First-principles data

DFT-r2SCAN predicts that AsIrNa [P4/nmm, #129] has an interband contribution to ε2 at 0.5 eV of 1.3, an interband contribution to ε2 at 0.75 eV of 3.1, an interband contribution to ε2 at 1 eV of 9.5, an interband contribution to ε2 at 1.25 eV of 14, an interband contribution to ε2 at 1.5 eV of 9.2 and an interband contribution to ε2 at 2 eV of 9.0.

r2SCAN+rVV10 predicts that MgNiSn2(100) surface [Cmmm, #65] (6.9 Å film) (remark: doubtful) has a D(E) averaged from about 0.2 eV below to about 0.2 eV above EF of 0.616 states/eV per atom.

r2SCAN + SOC gives electron transport in Ag2CdGeSeTe3 [Cm, #8] (remark: The undoped crystal's own electrons and holes change the coefficient by 10 μV/K or more up to 10¹⁹ per cm³ at 600 K and up to 10¹⁹ at 900 K, and the second set's often at heavier doping and lower temperature too. Those values hang on the gap, and on giving electrons and holes the same relaxation time. r2SCAN usually makes a gap too narrow. HSE06 gives these bands a gap of 0.50 eV) a Seebeck coefficient S at T = 900 K and doping concentration 1e+18 cm⁻³ of -90 μV/K, a Seebeck coefficient S at T = 900 K and doping concentration 1e+19 cm⁻³ of -149 μV/K and a Seebeck coefficient S at T = 900 K and doping concentration 1e+20 cm⁻³ of -157 μV/K.

EAM (force field) predicts that MoNi4 [R-3m, #166] (on the lattice of MoPd4) has a bulk modulus B of 67 GPa.

rev-vdW-DF2 gives a 2D form of SSe3Sn2 [Pmn21, #31] (2 layers) an energy of cleavage of 0.29 J m-2.

r2SCAN+U and HSE06 gives Ba3Fe2O9Rh [P-3m1, #164] a static εr of 50.0.

DFT (LDA) predicts that Ta2Ge [I4/mcm] has a cell volume per atom of 16.2 Å³ per atom.

DFT-r2SCAN predicts that TlScS2 [P63/mmc] has a bulk modulus B of 56 GPa.

DFT-r2SCAN predicts that NZn3Zr3 [Fd-3m, #227] has a formation energy from the elements of -0.85 eV/atom.

r2SCAN+rVV10 predicts that InLa2Sb4 [P-4m2, #115] has a formation energy from the elements of -0.92 eV/atom.

DFT-r2SCAN gives IrNdSi3 [I4mm, #107] a volumetric mass density of 7.89 g/cm^3, an energy above the convex hull of competing phases of -39 meV per atom and an electronic DOS g(EF) of 0.27 per eV per atom.

DFT-HSE06 gives a 2D form of BiGeSbTe4 (+3.6% biaxial strain in its plane) (remark: doubtful) an EA of 5.39 eV.

r2SCAN+rVV10 predicts that HfSb2Y2Zr [Immm, #71] has a D(E) averaged from about 0.4 eV below to about 0.4 eV above EF of 0.891 states/eV per atom and an energy of mixing ΔE_mix (reference states: YZrSb and YHfSb, both in space group I4/mmm) of 0.290 meV per atom.

DFT-PBEsol gives K2O [Pnma, #62] a bulk modulus B of 26 GPa.

DFT-r2SCAN predicts that Cu2Ga3Mg [Immm, #71] has a mean atoms-in-molecules (AIM) basin volume for Mg of 6.0 Å3, a mean atoms-in-molecules (AIM) basin volume for Cu of 17.1 Å3 and a mean atoms-in-molecules (AIM) basin volume for Ga of 17.6 Å3.

MEAM (force field) predicts that CoFe3MnNi [P4mm, #99] (+0.8% biaxial strain in the (001) plane) has an E(ε) − E(0) of 0.636 meV per atom and a mean in-plane stress σ∥ (positive = tensile) of 1.093 GPa.

DFT-PBEsol gives CeCoGeH [P4/nmm, #129] (-0.8% biaxial strain in the (110) plane) an E(ε) − E(0) of 1.426 meV per atom and a mean in-plane stress σ∥ (positive = tensile) of -1.753 GPa.

DFT-HSE06 predicts that ErHo5N6 [C2/m, #12] (remark: 4f levels left out) has a calculated minimum direct band gap of 1.38 eV.

r2SCAN+U gives a substitutionally disordered alloy of Ni2Si0.375Ge0.625O4 [Fd-3m, #227] a formation energy from the elements of -1.76 eV/atom.

DFT-r2SCAN gives Sr2HoTaO6 [P21/c] a formation energy from the elements of -3.49 eV/atom.

DFT-r2SCAN gives AgH3C5O3S [P-1] (at 300 K) a frequency below which phonons contribute 50% of κL in 100 nm grains of 30 1/cm.

DFT-r2SCAN gives Ba2Ir2Ga5 [P4/mmm] a Re(ε) at 633 nm of 9.5 and an imaginary part of the dielectric function at 633 nm of 11.

DFT-r2SCAN predicts that PPt3Y2 [Fmmm, #69] has a calculated electronic band gap of 0.00 eV.

DFT-PBEsol gives As2Ba3S8 [P-3m1, #164] (+1.5% biaxial strain in the (0001) plane, other dimensions held) a photon energy at which the absorption coefficient reaches 10 μm⁻¹ of 2.858 eV, a R(589 nm) of 23.04 %, a refractive index n (λ = 589 nm) of 2.831, an optical constant k at λ = 589 nm of 0.189, a refractive index n (λ = 193 nm) of 2.001 and an optical constant k at λ = 193 nm of 2.120.

DFT-r2SCAN predicts that InSe2Ti [R3m, #160] has a Re(ε) at 633 nm of 1.4 and an imaginary part of the dielectric function at 633 nm of 7.3.

DFT-r2SCAN predicts that Ge2Ni7Si [I4/mmm, #139] has a lightness (L*) of 82, a CIE a* of 0.00, a CIE 1976 b* coordinate of 10 and a CIELAB chroma of 10.

DFT-r2SCAN predicts that Au3Mg2Y3 [P63/mcm, #193] has a bulk resistivity times mean free path along the axis where the product is largest of 26.6 ×10⁻¹⁶ Ω m².

HSE06 + SOC predicts that electrons in cristobalite-type BPO4 [I-4] has a maximum power factor per unit relaxation time (PF/τ) at 300 K of 3.1 ×10¹⁰ W/(m K² s), a maximum power factor per unit relaxation time (PF/τ) at 600 K of 8.6 ×10¹⁰ W/(m K² s) and a maximum power factor per unit relaxation time (PF/τ) at 900 K of 15 ×10¹⁰ W/(m K² s).

r2SCANh, of the electrons alone, at long wavelengths predicts that O5Pb2Tl2Zr [C2/m, #12] has a birefringence magnitude of 0.169 and a refractive index of 2.597.

r2SCAN+rVV10 predicts that HgO4S [Pmn21, #31] has a cell volume per atom of 12.6 Å³ per atom. As measured, it has a volume of 12.59 Å³/atom (diffraction).

DFT-PBEsol gives a slab model of the (10-10) surface of GeMn2 (about 14 Å thick, with Ni for the outermost Mn) a WF of 4.89 eV.

DFT-HSE06 predicts that Al2As4Ca3 [Pnnm, #58] has a calculated electronic band gap of 1.42 eV.